Computed values

compound, space group, system, theory, remark, result, lab value
MoErO4Cl, C2/m, "F_O defect, 8j site at (0.2, 0.31, 0.15)", HSE06, 4f levels left out, (0/+) CTL above the VBM 2.46 eV; (0/+) CTL below the CBM 1.29 eV, -
NiPd4Au, Pmmm, -, r2SCAN, -, plasma frequency 5.29 eV; rms Fermi velocity ⟨v_F²⟩^(1/2) 4.23 ×10⁵ m/s; resistivity–mean free path product (ρλ) 9.87 ×10⁻¹⁶ Ω m²; lowest plasma frequency ωp 4.90 eV; plasma frequency along the direction where it is highest 5.88 eV; resistivity × MFP along the best axis 7.37 ×10⁻¹⁶ Ω m², -
CuYBN, P4/nmm, -, r2SCAN, -, unscreened intraband plasma energy 5.17 eV; lowest principal unscreened plasma frequency 3.79 eV; lowest-energy plasmon 15.60 eV; −ε1/ε2 at 633 nm 0.75; solar absorptance αs (opaque) 42 %; visible light transmission (VLT) through a 10 nm film 62 %, -
Rh2Ge, Fm-3m, -, PBEsol, -, total magnetic moment per atom 0.00 μB/atom, -
FrWCl6, C2/c, -, r2SCAN+U+rVV10, -, spacing between the uppermost valence band and the next one of like spin 0.90 eV, -
Lu6Ge4O17, P2/c, "Zr_Lu defect, 4g site at (0.33, 0.41, 0.69), under growth conditions most favorable to the defect", r2SCAN with HSE06 band edges, -, formation energy at the VBM for charge state +1 -2.80 eV; formation energy at the VBM for charge state -1 5.62 eV, -
Au2Sn, P-3m1, -, r2SCAN+rVV10, -, total DOS at the Fermi energy 0.33 per eV per atom, -
C11H9CeN2O7, P-1, -, r2SCAN+rVV10, -, C24 -0.8 GPa; C25 -2.8 GPa; C26 -3.4 GPa; C34 -3.0 GPa; C35 3.8 GPa; C36 1.8 GPa, -
FeSCl7, P2_1/c, -, r2SCAN+U+rVV10, -, mh* along b 15 m_e; effective mass of holes in a direction inclined at 8° to [10−1] 16 m_e; mh at 30° to the (100) plane normal 50 m_e, -
NiCoZr2Sb2, P-4m2, -, MACE-MPA-0 (machine-learned potential), -, bulk modulus B 166 GPa, -
AgMg2Y, Cmcm, -, r2SCAN, -, ρλ figure of merit along the worst transport axis 23.5 ×10⁻¹⁶ Ω m², -
iron trigallide (FeGa3), P4_2/mnm, under uniaxial strain of +0.75% in the [100] direction, PBEsol, -, average volume per atom 15.6 A^3/atom, unstrained FeGa3 (P42/mnm): volume 16.12 Å³/atom (diffraction)
NiRhLa2B2N2, P-4m2, -, HSE12, without LO-TO splitting, ω_max(Γ) 1054 cm-1, -
BaPtZn2, Cmcm, -, r2SCAN, -, plasma frequency 4.09 eV; rms Fermi velocity ⟨v_F²⟩^(1/2) 5.77 ×10⁵ m/s; resistivity–mean free path product (ρλ) 18.7 ×10⁻¹⁶ Ω m²; lowest plasma frequency ωp 2.77 eV; plasma frequency along the direction where it is highest 4.75 eV; resistivity × MFP along the best axis 13.5 ×10⁻¹⁶ Ω m², -
TiCu3LiTe4, P-43m, "biaxial ε∥ = +1.5%, (111) plane", HSEsol+SOC, without LO-TO splitting, ω_max(Γ) 312 cm-1, -
cubic calcium sulfide (100) with a fcc cobalt(100) overlayer, -, -, r2SCAN+rVV10, this method failed a lab check: work of separation, work of separation W_sep 1.06 J/m2, -
AlAg3Sr, Cmcm, -, r2SCAN, -, per-atom electron population of the occupied Ag(4d) states 9.8; band center ε_4d − EF of occupied Ag states -5.13 eV; per-atom electron population of the occupied Al(3p) states 2.8; band center ε_3p − EF of occupied Al states -3.06 eV, -
MoNi9Sb2, P4/mmm, -, PBEsol, -, formation enthalpy -0.12 eV/atom, -
CeLa2K3Te6, C2/m, -, r2SCAN+rVV10, -, electron density-of-states effective mass 13 m_e; conduction band effective density of states Nc at 300 K 1.1e+21 cm^-3; energy of the next same-spin conduction band above the lowest conduction band 0.00 eV; energy of the opposite-spin conduction band minimum above the CBM 0.11 eV; hole DOS mass mdh 19 m_e; effective density of states for holes at T = 300 K 2e+21 cm^-3, -
WYO4, Cmmm, -, PET-OMAD-S (machine-learned potential), without LO-TO splitting, ω_max(Γ) 772 cm-1, -
GaPt2Mg4Si, P-6m2, -, PET-OMAD-S (machine-learned potential), -, lowest optical phonon frequency at Γ (imaginary shown as negative) 69.27 cm-1, -
MoW4V, P-3m1, -, r2SCAN, -, average volume per atom 15.4 A^3/atom, -
elemental phosphorus (P), P-3m1, temp. 600 K, r2SCAN+rVV10, -, 100 × F_cubic/F_harmonic at classical thermal displacements 20; four-phonon share of heat-carrying phonon scattering in per cent 22; wave-like tunneling share of κL in percent 0.00, -
Sn5Co6B2, P-62m, -, r2SCAN, -, elastic shear modulus 90.5 GPa; modulus of elasticity 228 GPa; Poisson ratio (ν) 0.26; density 8.92 g/cm³; K 159 GPa; AU 0.06, -
Zn2VN3, Cmc21, -, r2SCAN, -, zz component of the Zn electric-field-gradient tensor in its principal axis system 1.95 ×10²¹ V/m²; electric field gradient asymmetry η at the zinc nucleus 0.57; magnitude of e²qQ/h at the Zn site 5.74 MHz; highest Zn NQR frequency 1.63 MHz; zz component of the V electric-field-gradient tensor in its principal axis system -2.81 ×10²¹ V/m²; electric field gradient asymmetry η at the vanadium nucleus 0.10, -
niobium(IV) telluride (NbTe2), R3m, -, r2SCAN+rVV10, -, exfoliation energy per unit area 22.5 meV/Å^2; E_exf per atom 89 meV/atom; depth of the monolayer valence band maximum below the vacuum level 5.19 eV, -
magnesium tetraborate (MgB4O7), Cmcm, temp. 600 K, r2SCAN, -, a-axis lattice thermal conductivity 13 W/m-K; lattice contribution to the b-axis thermal conductivity 14 W/m-K; phonon thermal conductivity parallel to c 18 W/m-K, -
RuCo3, P-6m2, -, r2SCAN, -, Co 3d partial density of states at the Fermi level per eV per Co atom 0.49; Ru 4d partial density of states at the Fermi level per eV per Ru atom 0.62, -
RhPd5In6, Cmmm, -, r2SCAN, -, ε2^inter(0.5 eV) 49; ε2^inter(0.75 eV) 16; ε2^inter(1 eV) 6.4; ε2^inter(1.25 eV) 3.6; ε2^inter(1.5 eV) 2.7; ε2^inter(2 eV) 5.0, -
PbBiVO5, P-1, -, r2SCAN, doubtful: two programs disagree under PBEsol, a-axis lattice constant 5.861 Å, "a = 5.609, b = 7.111, c = 7.298 Å (298 K, X-ray and neutron diffraction, on the paper's own axes)"
AgPd2Mg4, R-3m, -, r2SCAN, -, average volume per atom 18.2 A^3/atom, -
cesium octahydridotriborate (CsB3H8), Cmcm, -, HSE06, -, electronic dielectric constant 2.47; index of refraction 1.57; birefringence δ 0.048; sub-bandgap reflectance 0.049; electronic polarizability 11.0 Å³ per formula unit, -